First-principles data

With HSE06 with spin-orbit coupling, we obtain for monoclinic N2O4 a spin splitting at the conduction edge in HSE06 of 0.000 meV, a band gap with spin-orbit coupling in HSE06 of 4.17 eV, a spin splitting at the valence edge in HSE06 of 0.000 meV, a linear coefficient of the valence edge's spin splitting in HSE06 of 0.00 eV Å, a linear coefficient of the conduction edge's spin splitting in HSE06 of 0.00 eV Å and an excess of the least direct gap over the band gap with spin-orbit coupling in HSE06 of 0.06 eV. With HSE06 with spin-orbit coupling, we obtain for PdSeS [P212121] a spin splitting at the conduction edge in HSE06 of 6 meV, a band gap with spin-orbit coupling in HSE06 of 0.52 eV, a share of the valence edge's spins on one axis in HSE06 of 55 %, a spin splitting at the valence edge in HSE06 of 0.000 meV, a linear coefficient of the valence edge's spin splitting in HSE06 of 0.07 eV Å and an excess of the least direct gap over the band gap with spin-orbit coupling in HSE06 of 0.74 eV. Experiment gives PdSeS (alloy, Pbca) a band gap of 0.65 eV.